Computed values

Sr₃Fe₃SbSi₂O₁₄ (P321) by r²SCAN+U => enthalpy of formation -2.6 eV/atom
MgBeSe2 (I-42d) by G0W0 with spin-orbit coupling => computed energy band gap 4.4 eV
Na₂NiCl₂F₂ (C2/m) by r²SCAN+U => enthalpy of formation -2.2 eV/atom
ordered GaAs₀.₅Sb₀.₅ (Aem2) by DFT-HSE06 => computed minimum vertical band gap 0.880 eV [measured: GaAs0.5Sb0.5 (alloy, F-43m): band gap 0.81 eV]
K₂MgSnPo₄ (I4̄2m) by r²SCAN + SOC => valence-band spin splitting Δv 10 meV, valence-band linear Rashba/Dresselhaus spin-splitting coefficient 0.24 eV Å, conduction-band spin splitting 2 meV, coefficient α of the linear-in-k spin splitting in the conduction band 0.16 eV Å
Rb₃Tl₂I₅ (C2/m), Te_I center, Wyckoff site 2c, atomic coordinates 0, 0, 0.5 by r²SCAN+rVV10 with HSE06 band edges => number of singly occupied orbitals in the 0 charge state 1, number of singly occupied orbitals in the -1 charge state 0.00
Rb2IF (P4/nmm) by r²SCAN+rVV10 => ⟨V_Bader⟩(Rb) 28.3 Å^3, ⟨V_Bader⟩(I) 61.5 Å^3, ⟨V_Bader⟩(F) 17.8 Å^3
amorphous Ge28Sb14Te34Se24 by r²SCAN+rVV10 (remark: a learned potential made the glass) => average Z*(Ge) 2.29 e, average Z*(Sb) 3.24 e, average Z*(Se) -2.19 e, average Z*(Te) -1.71 e
CoAsS (Pca2₁) by DFT-r2SCAN (remark: signs depend on the cell's orientation) => r33^el 0.65 pm/V, r23^el 0.23 pm/V, r42^el 0.23 pm/V, r13^el 0.01 pm/V, r51^el 0.01 pm/V
La2Mn3FeSi4 (P-4m2) by DFT-r2SCAN => Fermi-level density of states 0.27 per eV per atom
NiScAlS₄ (Cm) by r²SCAN+rVV10 => largest atom-resolved magnetic moment 1.41 μB, Js 0.00 T, energy change from FM to the most stable non-FM ordering -39 meV per magnetic atom
K3BiSe3 (P213) by r²SCAN+rVV10 => 3p-projected electron count per K site in the occupied bands 6.0, occupied K 3p band center relative to the valence band maximum -12.95 eV, 6s-projected electron count per Bi site in the occupied bands 1.8, occupied Bi 6s band center relative to the valence band maximum -9.98 eV, 6p-projected electron count per Bi site in the occupied bands 2.6, 4p-projected electron count per Se site in the occupied bands 5.0
Ba₂TaVS₆ (C2/m) by DFT-r2SCAN => energy separation to the next valence band of the same spin 0.04 eV
MgZn₄Se₂Te₃ (R3m), -1% axial strain in the [11̄00] direction by DFT-HSE06 => softest optical mode frequency at q = 0 (negative if unstable) 28.53 cm^-1
Sn₃S₄Se₂ (C2/m) by r²SCAN+D3(BJ) => softest optical mode frequency at q = 0 (negative if unstable) 52.23 cm^-1
RbCeCr₂O₈ (C2/m) by r²SCAN+U => Js 0.051 T
NaMgSb (F4̄3m) by the relaxation of a second structure type (r²SCAN) => Eg(ZrBeSi-type) − Eg(original phase) at the DFT level -0.80 eV, volume change on transformation to the ZrBeSi-type structure -4.4 %
Na₂ZrSn₃Se₆ (C2/m), 119Sn Mössbauer resonance by r²SCAN+rVV10 => average isomer shift relative to CaSnO₃ or SnO₂ 3.79 mm/s
ZnCu₃O₄ (Pmm2) by r²SCAN+rVV10 => computed energy band gap 0.0 eV
Ba₃Ca₃As₄P₂ (P6̄2m) by r²SCAN+rVV10 and r²SCAN => elastic constant C11 70.7 GPa, elastic constant C12 30.7 GPa, elastic constant C13 30.1 GPa, elastic constant C33 79.6 GPa, elastic constant C44 20.7 GPa
orthorhombic TiNiSi by DFT-r2SCAN => volume-specific absorption cross-section σ_abs/V of a small sphere in H₂O (400–700 nm) 14 μm²/μm³, volume-specific absorption cross-section σ_abs/V of a small sphere in H₂O (700–1350 nm) 4.1 μm²/μm³
SrSn₆Bi₂ (C2/m) by r²SCAN+rVV10 => unscreened Drude ħω_p 3.86 eV, lowest of the three principal unscreened plasma energies 2.44 eV, lowest plasmon energy 13.13 eV, localised surface plasmon Q factor (−ε1/ε2) for 633 nm light 0.35, solar absorptance at zero transmittance 31 %, luminous transmittance T_lum for a 10 nm thin film 15 %
Mg₃Te₂Se (Cc), V_Te center, at (0.39, 0.25, 0.64), Wyckoff 4a by r²SCAN+rVV10 with HSE06 band edges (remark: further charges may be stable) => zero-phonon energy for electron capture at a centre of charge +1 1.64 eV, lattice relaxation energy for electron capture by the +1 charge state 0.91 eV, mean energy of the phonons coupled to electron capture by a center of charge +1 18 meV, lower limit of the Huang-Rhys parameter for electron capture at q = +1 51.0, classical activation energy for non-radiative electron capture by a centre of charge +1 0.15 eV, PL peak position for radiative electron capture by the +1 charge state 0.73 eV
TiTaCrRu (P4mm) by DFT-r2SCAN => Js 0.15 T, spin polarization at EF -54 %
YPtCu₄ (F4̄3m) by DFT-r2SCAN => Y 4d projected DOS at the Fermi level (states/eV per Y atom) 1.41, Pt 5d projected DOS at the Fermi level (states/eV per Pt atom) 0.17, Cu 3d projected DOS at the Fermi level (states/eV per Cu atom) 0.20
BiGaAlSe4 (P4/nnc) by r²SCAN+rVV10 => average volume per atom 27 Å3/atom
Np₂O₅ (C2/c) by DFT-r2SCAN => energy above the convex hull 0.0 meV atom⁻¹, cohesive energy per atom 6.59 eV/atom, mass density 8.13 g/cc, energy of formation including the spin-orbit interaction -3.346 eV/atom [measured: formation enthalpy -2163 kJ/mol (at 298 K); Np2O5 (monoclinic, P21/c): density 8.18 g/cm³]
In₄SnS₇ (Pc) by r²SCAN+rVV10 shifted to the HSE06 gap => index of refraction along a at a wavelength of 589 nm 2.50, refractive index at 589 nm for light polarized along b 2.51, n(589 nm, E ⊥ ab) 2.59
K2Al2O3F2 (C2/m) by DFT-r2SCAN => electron polaron coupling constant α 4.69, conduction-band polaron binding energy 189 meV, electron effective mass including polaronic renormalisation 1.7 m_0, Fröhlich coupling constant α for holes 11.9, average longitudinal optical (LO) phonon energy 38 meV
Ag3Sc3ZrS8 (R-3m), holes by HSE06 + SOC => maximum power factor divided by relaxation time at 300 K 32 ×10¹⁰ W/(m K² s), maximum power factor divided by relaxation time at 600 K 63 ×10¹⁰ W/(m K² s), maximum power factor divided by relaxation time at 900 K 87 ×10¹⁰ W/(m K² s)
SrGaP2O8 (C2/m) by LAK => electronic DOS in a window of about ±0.4 eV centered on the Fermi energy 0.618 states/eV per atom
SiO2 (I-43m) by DFT-r2SCAN => EFG tensor eigenvalue Vzz for Si -0.75 ×10²¹ V/m², EFG asymmetry parameter η at the Si site 0.00, EFG tensor eigenvalue Vzz for O 9.30 ×10²¹ V/m², EFG asymmetry parameter η at the O site 0.15, O quadrupolar coupling constant CQ (absolute value) 5.76 MHz, highest NQR transition frequency for O 1.72 MHz [measured: SiO2 (P41212): field gradient asymmetry 0.125 (for O), quadrupole coupling 5.3 MHz (for O, for ¹⁷O)]